α-Sc: calculated and measured properties

Longitudinal speed of sound
- calculated, vdW-DF2: 5.62 km/s
- calculated, optB88-vdW: 5.68 km/s
- calculated, revPBE: 5.56 km/s
- calculated, optB86b-vdW: 5.71 km/s
- calculated, DFT (PBEsol): 5.72 km/s
- calculated, vdW-DF3-opt2: 5.71 km/s
- calculated, DFT-LDA: 5.79 km/s
- calculated, r2SCAN meta-GGA: 5.558 km/s
- calculated, SCAN: 5.83 km/s
- calculated, AM05: 5.7 km/s
- calculated, PBE+D3: 5.73 km/s
- calculated, rev-vdW-DF2: 5.7 km/s
- calculated, DFT (PBE): 5.65 km/s
- calculated, MACE-MPA-0 (machine-learned potential): 5.019 km/s
- expt.: 5.57 km/s (polycrystal, transducer transit time)

Volume
- calculated, PET-OMAD-S (machine-learned potential): 23.63 Å³/atom
- calculated, PBE0: 25.03 Å³/atom
- calculated, DFT (PBEsol): 23.64 Å³/atom
- calculated, AM05: 23.84 Å³/atom
- calculated, TM: 24.36 Å³/atom
- calculated, PET-OMat-S (machine-learned potential): 24.67 Å³/atom
- calculated, DFT-LDA: 22.53 Å³/atom
- calculated, r2SCAN meta-GGA: 24.95 Å³/atom
- calculated, HSE06 hybrid DFT: 25.23 Å³/atom
- calculated, optB88-vdW: 23.98 Å³/atom
- calculated, optB86b-vdW: 23.85 Å³/atom
- calculated, BLYP: 24.97 Å³/atom
- calculated, DFT (PBE): 24.64 Å³/atom
- calculated, PBE+D3: 23.46 Å³/atom
- expt.: 25.00 Å³/atom (diffraction)
- expt.: 24.81 Å³/atom (diffraction)
- expt.: 24.97 Å³/atom (diffraction)

C11
- calculated, r2SCAN meta-GGA: 99.24 GPa
- calculated, revPBE+D3: 110 GPa
- calculated, B3LYP: 109 GPa
- calculated, DFT (PBEsol): 107 GPa
- calculated, PBE0: 121 GPa
- calculated, DFT (PBE): 100.2 GPa
- calculated, DFT-LDA: 114 GPa
- calculated, vdW-DF3-opt2: 106 GPa
- calculated, BLYP: 95.1 GPa
- calculated, PBE+D3: 108 GPa
- calculated, revPBE: 89.5 GPa
- calculated, MS2: 113 GPa
- calculated, r2SCAN+D3: 112 GPa
- calculated, HSE06 hybrid DFT: 115 GPa
- expt.: 99.3 GPa (hcp, single crystal, 298 K)
- expt.: 95 GPa
- expt.: 98.1 GPa (α, close-packed hexagonal, single crystal, 300 K)